DFT results

PBEsol run on HfZrIr2Co2In2 (P-4m2), -0.8% biaxial strain in the (001) plane finished: lattice constant a = 4.446 Å, lattice constant c = 6.419 Å, density = 13.11 g/cm³, mean distance to the nearest neighbour = 2.737 Å, shortest distance from In to its first shell of neighbours = 2.732 Å, longest distance from In to its first shell of neighbours = 2.752 Å
r²SCAN+D3(BJ) run on C16H30Si2 (P-1), at 0.5 GPa (remark: doubtful: two programs disagree under rVV10) finished: lattice constant a = 6.047 Å, lattice constant b = 8.645 Å, lattice constant c = 8.730 Å, change in volume = -5.428 % [measured: C16H30Si2 (P-1): a = 6.363, b = 8.963, c = 9.157 Å (single crystal, 178 K, single-crystal X-ray diffraction, on the paper's own axes)]